DFT results

Within LDA, As_{Sb}^0 in As1 La1 Sb1 Y1 in No. 160 (28 atoms per supercell, pure elements as reference) (remark: doubtful: it includes the strain energy of another functional's geometry) is found to have a formation energy E_f of -0.29 eV.

Within r²SCAN, Hf3 Sb3 Ti2 in No. 193 is found to have an E_f of -0.57 eV/atom.

C3 Co1 N3 Sr3 in No. 176 was studied in r2SCAN + SOC (remark: The undoped crystal's own electrons and holes change the coefficient by 10 μV/K or more up to 10¹⁸ per cm³ at 900 K, and the second set's often at heavier doping and lower temperature too. Those values hang on the gap, and on giving electrons and holes the same relaxation time. r2SCAN usually makes a gap too narrow. HSE06 gives these bands a gap of 1.68 eV), where its intrinsic σ/τ at 900 K equals 0.0065 ×10¹⁸ per Ω m s.

Ca1 La2 Te4 in No. 122 (temp. 300 K) was studied in r2SCAN+rVV10, where its κph equals 0.98 W/m·K, its lattice thermal conductivity without isotope scattering equals 0.99 W/m·K, its lattice thermal conductivity including grain-boundary scattering (100 nm grains) equals 0.86 W/m·K, its phonon thermal diffusivity equals 0.78 mm²/s, its CV/V equals 1.26 MJ/(m³ K) and its anharmonic linewidth/frequency (heat-capacity-weighted, %) equals 2.4.

Within r2SCAN+rVV10, CsTl2Bi2Cl9 in P-3m1 is found to have a shortest Bi–Cl distance of 2.59 Å, a shortest Tl–Cl distance of 3.32 Å and a shortest Cs–Cl distance of 3.70 Å.

Within HSE, Cs3 F7 Rh1 in No. 127 is found to have a calculated band gap Eg of 2.14 eV.

B2 H8 Rb1 Tl1 in No. 166 was studied in r2SCAN shifted to the HSE06 gap + SOC, where its n(0) equals 1.70, its clamped-ion dielectric permittivity ε(∞) equals 2.90, its real refractive index (589 nm) equals 1.74, its long-wavelength birefringence equals 0.010, its birefringence Δn at 589 nm equals 0.011 and its Vd equals 29.

Within r²SCAN, Dy1 O4 V1 in No. 88 (remark: 4f levels left out) is found to have a calculated band gap Eg of 3.14 eV. Experimentally, Dy1 O4 V1 (I41/amd) has a band gap of 3.65 eV (powder, diffuse reflectance).

Br3F in Cmc21 (at 2 GPa) was studied in DD-r2SCANH, where its calculated minimum direct energy gap equals 3.607 eV.

Within r2SCAN+rVV10, amorphous Si25.1P7.1O67.8 (remark: a learned potential made the glass) is found to have a density (d) of 2.326 g/cc, a Young modulus of 61.251 GPa, an average cation CN of 4.031, a mean bond distance of 1.603 Å and a formation energy per atom (E_form) of -2.797 eV/atom.

Within HSE, Br4 H2 Nd1 U1 in No. 187 (remark: 4f levels left out) is found to have a calculated band gap Eg of 2.22 eV.

Y2AgIn2 in Amm2 was studied in r²SCAN, where its perceptual lightness L* equals 74, its CIE a* equals 3, its CIE b* equals 2 and its C*ab equals 3.

Within r²SCAN, Ca1 Ga1 Pt2 Sc1 in No. 119 is found to have a number of electrons in occupied 4p states per Ga atom of 2.5 and a barycentre of the filled part of the Ga 4p band referenced to the Fermi energy of -3.20 eV.

Within HSE, the (In_{Ga} + Mg_{Ga}) complex in beta-Ga2O3 in No. 12 is found to have an E_bind (positive = bound) for Fermi level at the host's own trapped hole's level of 0.11 eV, an E_bind (positive = bound) for Fermi level in the middle of the gap of 0.00 eV, an E_bind (positive = bound) for Fermi level at the conduction band minimum of 0.00 eV and an E_bind (positive = bound) for neutral defects of 0.01 eV.

MgBeS2 in P-4m2 was studied in r²SCAN, where its electron effective mass for density of states calculations equals 0.50 m_0, its effective density of states in the conduction band at room temperature equals 8.7e+18 per cm³, its energy separation between the two lowest conduction bands equals 0.75 eV, its valence-band hole effective mass equals 1.0 m_0, its valence band DOS mass equals 3.1 m_0 and its effective density of states at the valence band edge at room temperature equals 1.3e+20 per cm³.

Mo4 Nb3 W2(10-10) surface in No. 164 (film thickness 15.5 Å) was studied in r²SCAN, where its density of electronic states g(E) within roughly 0.2 eV on either side of the Fermi level equals 0.647 states/eV per atom.

Within r²SCAN, N5 Sc6 in No. 12 is found to have a theoretical density of 4.09 g/cc, an energy relative to competing phases of -18 meV atom⁻¹, a cohesive energy Ec of 6.37 eV/atom and a DOS at the Fermi level of 0.20 per eV per atom.

Within r2SCAN+rVV10, ordered Zr0.5Ti0.5S3 in No. 6 (temp. 600 K) is found to have a median group speed of heat-carrying modes in the direction of poorest heat conduction of 2.1 km s⁻¹ and a median lifetime of heat-carrying phonons along the direction of lowest thermal conductivity of 23 ps.

Within r²SCAN, Ga3 Rh2 Ru1 in No. 123 is found to have a density of electronic states g(E) within roughly 0.2 eV on either side of the Fermi level of 0.265 states/eV per atom, an orientationally averaged unscreened plasma frequency of 4.808 eV, an ab-plane unscreened plasma frequency of 4.868 eV, a Drude plasma frequency for light polarized along c of 4.685 eV, a direction-averaged ρλ of 16.40 10⁻¹⁶ Ω m² and a basal-plane ρλ of 15.92 10⁻¹⁶ Ω m².

Ag3 As12 Ge3 K1 Si3 Sn4 in No. 1 was studied in phonons at Γ and the response to a field (r2SCAN+rVV10), where its ε_static as supplied to AMSET equals 17.9 and its effective polar-mode energy Epo equals 12 meV.

O6 V2 Zn1 in No. 15 was studied in HSE, where its calculated band gap Eg equals 3.62 eV. Experiment gives O6 V2 Zn1 (C2/m) a band gap of 2.09 eV (powder, diffuse reflectance).

V_{Se} in ullmannite-type IrSbSe in No. 198 was studied in r2SCAN with HSE06 band edges (remark: further charges may be stable), where its zero-phonon line (ZPL) for electron capture at q = +1 equals 1.32 eV, its reorganization energy for electron capture by the q = +1 defect equals 0.20 eV, its mean energy of the phonons coupled to electron capture by a center of charge +1 equals 12 meV, its HR factor S, lower limit (e⁻ capture, charge state +1) equals 17.0, its classical barrier for nonradiative electron capture in the +1 charge state equals 1.52 eV and its free-to-bound emission peak (radiative electron capture, initial q = +1) equals 1.12 eV.

Within r²SCAN, Br6 In1 Y1 in No. 5 is found to have a band gap Eg neglecting spin-orbit coupling (r2SCAN) of 3.10 eV.

TaMn2B4 in Immm was studied in r²SCAN, where its free-carrier plasma frequency equals 3.99 eV, its rms electron group velocity at EF equals 4.75 ×10⁵ m/s, its ρ·λ equals 15.7 ×10⁻¹⁶ Ω m², its lowest free-carrier plasma energy equals 3.78 eV, its maximum Drude plasma frequency equals 4.35 eV and its resistivity–mean free path product along the best axis equals 12.8 ×10⁻¹⁶ Ω m².